First-principles data

Compound, Space group, System, Functional, Result, measured
BaMn2Ge2, I4/mmm, no spin, DFT (PBEsol), lattice constant a 4.078 Å; lattice constant c 11.72 Å; density 6.689 g/cm³; mean distance to the nearest neighbour 2.557 Å, "BaMn2Ge2 (I4/mmm): a = 4.473, c = 10.98 Å (270 K, neutron powder diffraction)"
orthorhombic SnHfS2Te2, "Imma, no. 74", "Te-site Sb (Sb_Te), 1 in 8", DFT (PBEsol), lattice constant a 7.645 Å; lattice constant b 7.727 Å; lattice constant c 10.72 Å; mean distance from the doped site to its 3 nearest neighbours 2.959 Å; change in volume per atom -1.052 %, -
monoclinic PtYSi2, "P2_1/m, no. 11", -, r2SCAN meta-GGA, lattice constant a 4.126 Å; lattice constant b 4.155 Å; lattice constant c 8.678 Å, -
hexagonal yttrium indate, "P6_3cm, no. 185", -, HSE06+D3, lattice constant a 6.229 Å; lattice constant c 12.175 Å, "a = 6.26, c = 12.249 Å (hexagonal YMnO3 type)"